First-principles data

Cl1 Cu1 I1 [No. 11] / rev-vdW-DF2 / ρ 5.177 g/cc / average nearest-neighbour interatomic distance 2.422 Å / a 5.914 Å / cell length b 3.851 Å / c-axis length 6.369 Å / cell angle beta (conventional cell) 92.64 °
C54 titanium disilicide [No. 70], biaxial ε∥ = +0.8%, (100) plane / PBEsol / average DOS within approximately ±0.2 eV of the Fermi level 0.373 states/eV per atom / Drude ħω_p (rms average over x, y and z) 5.090 eV / direction-averaged ρλ 12.27 10⁻¹⁶ Ω m² / strain energy 2.129 meV/atom / mean biaxial stress (tension positive) 2.998 GPa [experiment: unstrained TiSi2 (Fddd): plasma energy = 4.2 eV (Drude fit to optical constants)]
CuAu-ordered In₀.₅Ga₀.₅Sb, 1:1 superlattice / LDA / cell volume per atom 31 Å³ per atom
Pmmn Cu3Al(001) on I41md TaP(001) / r2SCAN+rVV10 / minimum interfacial distance 2.49 Å / contact potential difference V_CPD 0.403 eV